DFT results

compound & symmetry & case & theory & calculated band gap Eg [eV] & lab value \\
\hline
C2S (Ca2SiO4) & #15 & (001) surface, t_film = 14.9 Å & HSE & 5.55 & - \\
W0.238Zr0.762S2 & #164 & chemically disordered alloy & HSE & 0.51 & - \\
alpha-Bi2SeO5 & #39 & - & HSE06+D3(BJ) & 4.11 & - \\
chalcopyrite copper indium telluride & - & - & r²SCAN+D3(BJ)-ATM & 0.48 & band gap 1.06 eV \\
LuCd4O10B3 & #8 & - & HSEsol & 3.73 & - \\
IrSrAs & #198 & - & r²SCAN & 0.00 & - \\
Mg2Fr4Se3O & #8 & - & HSE & 2.57 & - \\
ordered Ta2.5Nb2.5Mn & #47 & - & OFR2 & 0.00 & - \\